First-principles data

Formula & Space group & System & Theory & Result & observed \\
\hline
C6H4CuN2O10 & C2/c & - & r2SCAN+rVV10 & bulk/shear modulus ratio 2.01; longitudinal wave speed cL 4.30 km s⁻¹; transverse speed of sound 2.35 km s⁻¹; average speed of sound 2.62 km s⁻¹; characteristic Debye temperature Θ 368 K; theoretical minimum κL 1.1 W/m-K & - \\
film of Cu3Sn (001) on Ag2BaS2 (10-11) & - & - & r2SCAN+rVV10 & minimum interfacial distance 2.54 angstrom; dipole potential step across the interface 0.99 eV & - \\
MgZn2 & C2/c & - & PBEsol & mean density of states in a window of roughly ±0.2 eV centred on EF 0.253 states/eV per atom & - \\
Mg14MnFeO16 & Pmmm & - & r2SCAN+U & average Bader charge of Mg 1.74 e; average Bader charge of Mn 1.47 e; average Bader charge of Fe 1.39 e; average Bader charge of O -1.70 e & - \\
LaMgFe2O6 & P1 & - & r2SCAN & Weiss temperature -317 K & - \\
Ti4InBi & Cmmm & - & r2SCAN & average Bader charge of Ti 0.57 e; average Bader charge of In -1.06 e; average Bader charge of Bi -1.21 e & - \\
Sr2Y2S5 & P21/m & - & r2SCAN & net spin moment 0.0 μB per atom & - \\
InTiS2 & R-3m & - & r2SCAN & bare conduction-electron plasma energy Ep 4.49 eV; smallest principal Drude plasma energy ħω_p 2.24 eV; energy of the lowest plasmon mode 7.78 eV; plasmonic quality factor −ε1/ε2 at 633 nm 0.34; solar energy absorption of an opaque layer 44 % & - \\
Fe2TaSn & Fm-3m & Mössbauer hyperfine parameters of 119Sn & r2SCAN & tin isomer shift referenced to SnO2 or CaSnO3 1.12 mm/s; quadrupole splitting (QS) at the Sn site 0.09 mm/s; electric field gradient (EFG) Vzz at tin nuclei -1.14 ×10²¹ V/m²; asymmetry parameter η of the Sn EFG tensor 0.00 & - \\
CsYSe2 & P-3m1 & - & SCAN & directional harmonic mean hole mass ⟨1/mh*⟩⁻¹ 0.497 m₀ & - \\
BaSn6Bi2 & C2/m & - & r2SCAN+rVV10 & single-crystal elastic constant C46 7.1 GPa & - \\
Ba2SiS4 & Pnma & - & HSE06 & calculated Eg (direct) 4.10 eV; calculated fundamental gap including spin–orbit effects 4.08 eV & - \\
SrLaGa3O7 & Cmm2 & electrons & HSE06 + spin-orbit coupling & S at carrier concentration 1e+18 cm⁻³ and T = 600 K -465 uV/K; S at carrier concentration 1e+19 cm⁻³ and T = 600 K -270 uV/K; S at carrier concentration 1e+20 cm⁻³ and T = 600 K -105 uV/K & - \\
SrRhGa4 & Pmma & - & r2SCAN & λe-ph 0.45; partial λ of the lowest three phonon branches relative to λ_tot 19 %; Tc 0.44 K; anisotropic superconducting transition temperature 0.48 K; critical temperature Tc estimated with McMillan's equation 0.52 K; Tc^AD 0.53 K & - \\
PbSiTe3 & C2/m & - & r2SCAN+rVV10 & occupation n_5p per Te atom 4.3; band center ε_5p − E_VBM of occupied Te states -2.18 eV & - \\
Mo4AuC2As & P-6m2 & fixed Ta4AuC2As cell & PBEsol & mean density of states in a window of roughly ±0.2 eV centred on EF 0.669 states/eV per atom & - \\
Ba2CuGa3 & Pmm2 & - & r2SCAN & bulk modulus B 41 GPa & - \\
ScVB4 & P6/mmm & - & r2SCAN & rms Fermi velocity 4.83 10⁵ m/s; a-axis plasma frequency 4.27 eV; Drude plasma frequency for E ∥ b 4.27 eV; c-axis plasma frequency 2.87 eV & - \\
FeRhF6 & R-3 & 300 K & r2SCAN+U & phonon frequency below which 50% of the heat is carried for a grain size of 100 nm 88 cm-1; phonon frequency below which 90% of the heat is carried for a grain size of 100 nm 212 cm-1 & - \\
AsSeS & P2_1 & - & r2SCAN and r2SCAN+rVV10 & index of refraction for b-polarized light 2.491; n for E ∥ (θ = 44° from z, φ = 0° from x) 2.586; n for E ∥ (θ = 46° from z, φ = 180° from x) 2.691 & - \\
Cs3Ta2S11 & P2_1/c & - & r2SCAN+rVV10 & average Bader charge of Cs 0.84 e; average Bader charge of Ta 2.09 e; average Bader charge of S -0.61 e & - \\
CaMgPt & P-62m & - & r2SCAN & interband contribution to ε2 at 0.5 eV 51; interband contribution to ε2 at 0.75 eV 40; interband contribution to ε2 at 1 eV 28; interband contribution to ε2 at 1.25 eV 24; interband contribution to ε2 at 1.5 eV 28; interband contribution to ε2 at 2 eV 17 & - \\
Ag4Zn15Al & P4/mmm & - & r2SCAN & formation energy 0.0 eV per atom & - \\
MnCrTeO6 & C2/c & - & r2SCAN+U & average Bader volume of Mn 8.6 Å3; average Bader volume of Cr 7.4 Å3; average Bader volume of Te 8.4 Å3; average Bader volume of O 12.0 Å3 & - \\
Mg3ReN4 & Pmn2_1 & - & r2SCAN & electric field gradient (EFG) Vzz at rhenium nuclei -15.3 ×10²¹ V/m²; asymmetry parameter η of the Re EFG tensor 0.36; magnitude of the Re quadrupole coupling constant 716 MHz; max. NQR freq. (Re) 210 MHz & - \\
TiRuFeGe & F-43m & - & TASK & calculated electronic band gap 0.3 eV & - \\
Y3MgPd2CuAl2 & Amm2 & - & r2SCAN & single-crystal elastic constant C11 118 GPa; single-crystal elastic constant C12 77.7 GPa; single-crystal elastic constant C13 77.8 GPa; single-crystal elastic constant C22 129 GPa; single-crystal elastic constant C23 52.9 GPa; single-crystal elastic constant C33 125 GPa & - \\
SrAg6Au6 & Immm & - & r2SCAN & electric field gradient (EFG) Vzz at strontium nuclei 1.12 ×10²¹ V/m²; asymmetry parameter η of the Sr EFG tensor 0.30; magnitude of the Sr quadrupole coupling constant 8.27 MHz; max. NQR freq. (Sr) 1.37 MHz & - \\
YAuAl4Si2 & R-3m & - & r2SCAN & electronic DOS at the Fermi energy 0.20 per eV per atom & - \\
RaSeF6 & R-3m & - & r2SCAN & energy separation ΔE to the next valence band 1.99 eV & - \\
Hf2Fe & I4/mcm & - & r2SCAN & AFM–PM transition temperature TN 107 K; mean-field estimate of the ordering temperature 132 K; energy span of the magnon dispersion 81 meV; maximum spin-wave velocity 32 km s⁻¹; velocity of the slowest spin waves 25 km s⁻¹ & - \\
cubic Y2O3 & - & - & LDA & isotropic shear modulus 67.1 GPa; polycrystalline Young's modulus E 177 GPa; effective isotropic Poisson ratio 0.316; elastic stiffness coefficient c11 233 GPa; elastic stiffness coefficient c12 123 GPa; elastic stiffness coefficient c13 123 GPa & shear modulus 67 GPa, Young's modulus 173 GPa, Poisson's ratio 0.3 (polycrystal, 99.99% dense, ultrasonic pulse-echo), C11 223.6 GPa (single crystal, 295 K, Brillouin spectroscopy), C12 112.4 GPa (single crystal, 295 K, Brillouin spectroscopy) \\